Calculated properties

compound  space group  method  bulk elastic modulus [GPa]  measured
monoclinic silver copper ruthenium oxide Ag$_2$CuRuO$_4$  P2/m, #10  r2SCAN+U  126  -
orthorhombic La$_3$PdZn$_3$ intermetallic  Imm2, #44  r²SCAN  46  -
tetragonal lanthanum manganese iron phosphide LaMnFeP$_2$  I$\bar{4}$m2, #119  r²SCAN  81  -
SrMgMn(PO4)2  P-1  r2SCAN+U  81  -
BIBO (BiBO)  -  r2SCAN, Reuss's bound, as under hydrostatic pressure  28  bulk modulus = 38 GPa (high-pressure powder XRD)
monoclinic barium calcium tin sulfide Ba$_2$CaSnS$_4$  P2/m, #10  PET-MAD-S 1.6 (machine-learned potential)  49  -
tetragonal MnPd$_2$Ag intermetallic  P4/mmm, #123  r²SCAN  137  -
orthorhombic vanadium molybdenum silicide V$_2$MoSi$_6$  C222, #21  r²SCAN  197  -